vacancy-ordered double perovskite Rb2TeBr6 [#225] (on the r2SCAN+rVV10 structure) was studied in PBE0, where its calculated band gap equals 3.0 eV. When it is measured, the optical gap is 2.07 eV (powder, UV-visible absorption edge).
Ti6O11(OH)2 [#12] was studied in HSE, where its calculated band gap equals 4.6 eV.
Cu2Mn3O8 [#12] was studied in HSE, where its calculated band gap equals 2.9 eV.
CaAs2P [P-1] was studied in HSE, where its calculated band gap equals 0.3 eV.
Ag2Zn2Mo3O12 [#1] was studied in HSE, where its calculated band gap equals 3.9 eV.
Within HSE, C20H15BrN2OS [#2] is found to have a calculated band gap of 3.5 eV.
Within r²SCAN, AuAgS4 [#13] is found to have a calculated band gap of 0.5 eV.
La2Ni3ZnSb4 [#115] (+1% uniaxial strain along [110], other dimensions held) was studied in GGA-PBEsol, where its calculated band gap equals 0.0 eV.
Y3CuAs2O2 [#62] was studied in r²SCAN+rVV10, where its calculated band gap equals 0.1 eV.
BaLu2Te4 [#166] was studied in G0W0 with spin-orbit coupling, where its calculated band gap equals 1.5 eV.
Hg2Zn3S3Te2 [#160] was studied in HISS, where its calculated band gap equals 0.3 eV.
Within GW (G₀W₀@r²SCAN), Hf4Se2TeS5 [#8] is found to have a calculated band gap of 1.4 eV.